DFT results

Ru3Ir2Ni (space group P3m1) | PBEsol | average DOS within approximately ±0.2 eV of the Fermi level: 1.059 states/eV per atom | Hill shear modulus: 160.8 GPa | isotropic Young's modulus in the Voigt–Reuss–Hill (VRH) scheme: 416.1 GPa | elastic stiffness c11: 602.9 GPa | elastic stiffness c12: 210.4 GPa | elastic stiffness c13: 201.5 GPa
TeV2 (space group #129) | r²SCAN+D3(BJ) | average DOS within approximately ±0.2 eV of the Fermi level: 0.839 states/eV per atom
Mg2Ru2P (space group P4/mbm) | rMGGAC | average DOS within approximately ±0.2 eV of the Fermi level: 0.318 states/eV per atom
Ti2Au3 (space group C2/m) | HSE06 | average DOS within approximately ±0.2 eV of the Fermi level: 0.533 states/eV per atom | spin polarization ratio near the Fermi energy: 16.18 % | maximum spin magnetic moment on a single atom: 1.304 μ_B
CaAuAg3 (space group I4mm), on the lattice of CaAuCd3 | r2SCAN | average DOS within approximately ±0.2 eV of the Fermi level: 0.394 states/eV per atom | Hill shear modulus: 12.97 GPa | isotropic Young's modulus in the Voigt–Reuss–Hill (VRH) scheme: 34.83 GPa | elastic stiffness c11: 46.47 GPa | elastic stiffness c12: 26.45 GPa | elastic stiffness c13: 31.69 GPa
Co4PdPt (space group Cm), on the lattice of Co4PdNi | r2SCAN | average DOS within approximately ±0.2 eV of the Fermi level: 0.767 states/eV per atom | spin polarization ratio near the Fermi energy: -68.10 % | maximum spin magnetic moment on a single atom: 1.971 μ_B
nickel disilicide (space group #123) | r²SCAN+SOC | average DOS within approximately ±0.2 eV of the Fermi level: 0.348 states/eV per atom
HfTiAuCu (space group P4mm), (110) surface, 6.9 Å film | r2SCAN | average DOS within approximately ±0.2 eV of the Fermi level: 0.708 states/eV per atom
nickel monogermanide (space group #12) | r2SCAN | average DOS within approximately ±0.2 eV of the Fermi level: 0.366 states/eV per atom | mean Fermi speed: 6.045 10⁵ m/s | structural energy difference relative to the P213 form: -40.22 meV atom⁻¹
CuNiTe, slab model of the (001) surface, about 12 Å thick (on the ordered crystal's own axes), with Ag for the outermost Cu | rVV10 | average DOS within approximately ±0.2 eV of the Fermi level: 0.684 states/eV per atom
Ta4CoRh (space group F-43m) | LDA (remark: not the ground state; doubtful) | average DOS within approximately ±0.2 eV of the Fermi level: 0.635 states/eV per atom
Ga2Pu (space group #191), +2.25% biaxial strain in the (11-20) plane | mTASK | average DOS within approximately ±0.2 eV of the Fermi level: 0.919 states/eV per atom | mean Fermi speed: 2.367 10⁵ m/s | spin polarization ratio near the Fermi energy: 62.64 % | maximum spin magnetic moment on a single atom: 5.650 μ_B
Co4NbNi (space group #216), on the lattice of NbIrCo4 | SOGGA | average DOS within approximately ±0.2 eV of the Fermi level: 1.754 states/eV per atom | spin polarization ratio near the Fermi energy: -67.63 % | maximum spin magnetic moment on a single atom: 1.106 μ_B
Al4Nb2Zr (space group #139) | HSE06 | average DOS within approximately ±0.2 eV of the Fermi level: 0.192 states/eV per atom
InLaO6Pt (space group #149), on the lattice of LaPtAlO6 | rev-vdW-DF2 | average DOS within approximately ±0.2 eV of the Fermi level: 0.837 states/eV per atom
AgCu3 (space group R-3m) | BEEF-vdW | average DOS within approximately ±0.2 eV of the Fermi level: 0.284 states/eV per atom
Fe3Pt4Si (space group #139), on the lattice of Fe3Co4Si | PBEsol | average DOS within approximately ±0.2 eV of the Fermi level: 1.014 states/eV per atom | spin polarization ratio near the Fermi energy: -55.13 % | elastic stiffness c11: 753.5 GPa | elastic stiffness c12: 324.3 GPa | elastic stiffness c13: 660.8 GPa | elastic stiffness c33: 414.5 GPa
Z-phase CrNTa | SCAN | average DOS within approximately ±0.2 eV of the Fermi level: 0.340 states/eV per atom
CGeSi (space group #164) | rSCAN | average DOS within approximately ±0.2 eV of the Fermi level: 0.163 states/eV per atom
NbPt2 (space group #71), +1.6% biaxial strain in the (001) plane | HSE06 | average DOS within approximately ±0.2 eV of the Fermi level: 0.458 states/eV per atom | mean Fermi speed: 7.395 10⁵ m/s | elastic strain energy: 12.23 meV atom⁻¹ | average in-plane normal stress (+ tensile, − compressive): 7.614 GPa
Hg2SSnTe2 (space group #164) | r2SCAN | average DOS within approximately ±0.2 eV of the Fermi level: 0.279 states/eV per atom
InPdPtSc (space group #216), (110) facet, 4.6 Å film | PBEsol (remark: doubtful) | average DOS within approximately ±0.2 eV of the Fermi level: 0.598 states/eV per atom
L10 FeNi (space group #123), +1% biaxial strain in the (110) plane | LDA | average DOS within approximately ±0.2 eV of the Fermi level: 0.604 states/eV per atom | mean Fermi speed: 4.692 10⁵ m/s | spin polarization ratio near the Fermi energy: -39.22 % | maximum spin magnetic moment on a single atom: 2.661 μ_B | elastic strain energy: 1.722 meV atom⁻¹ | average in-plane normal stress (+ tensile, − compressive): 2.341 GPa [measured: unstrained FeNi (alloy, Fm-3m): ordered moment = 2.6 μB (for Fe, neutron diffuse scattering)]
MoS5TeV2 (space group #156) | LDA | average DOS within approximately ±0.2 eV of the Fermi level: 0.621 states/eV per atom | spin polarization ratio near the Fermi energy: -17.11 % | maximum spin magnetic moment on a single atom: 0.630 μ_B
GaNY3 (space group #221) | vdW-DF2 | average DOS within approximately ±0.2 eV of the Fermi level: 0.427 states/eV per atom
GeNb2Ni2Si (space group #99) | r²SCAN+rVV10 | average DOS within approximately ±0.2 eV of the Fermi level: 0.789 states/eV per atom
Al2V2Zr (space group #127), on the lattice of ZrTi2Al2 | PBEsol | average DOS within approximately ±0.2 eV of the Fermi level: 0.998 states/eV per atom
SnSiC (space group P-3m1) | AM05 | average DOS within approximately ±0.2 eV of the Fermi level: 0.128 states/eV per atom
Ge3Ru4Ti (space group #47) | PBEsol | average DOS within approximately ±0.2 eV of the Fermi level: 0.203 states/eV per atom
HfZrNbN2 (space group R3m) | r²SCAN+SOC | average DOS within approximately ±0.2 eV of the Fermi level: 0.353 states/eV per atom
CaCo2GaSi (space group #107) | r2SCAN | average DOS within approximately ±0.2 eV of the Fermi level: 0.522 states/eV per atom
Au4SnSiBi4 (space group Pm), +1.5% biaxial strain in the (001) plane, other dimensions held | HSE06 | average DOS within approximately ±0.2 eV of the Fermi level: 0.303 states/eV per atom | elastic strain energy: 4.418 meV atom⁻¹ | average in-plane normal stress (+ tensile, − compressive): 1.638 GPa